First-principles data

## Rh, under 5 GPa pressure
PET-OMAD-S (machine-learned potential) results
mean linear thermal expansivity at 300 K: 7.907 ×10⁻⁶ K⁻¹
average Grüneisen parameter at 300 K: 2.529
C_p at 300 K: 23.66 J/(mol K)
standard entropy at 298.15 K: 28.76 J/(mol K)
lab value: Rh (Fm-3m) at ambient pressure: linear thermal expansion coefficient = 8.3 10⁻⁶/K (mean coefficient), heat capacity = 24.98 J/(mol K) (298 K), standard entropy = 31.5 J/(mol K) (298.15 K, evaluated compilation); Rh (fcc, Fm-3m) at ambient pressure: Grüneisen parameter = 2.3 (293 K)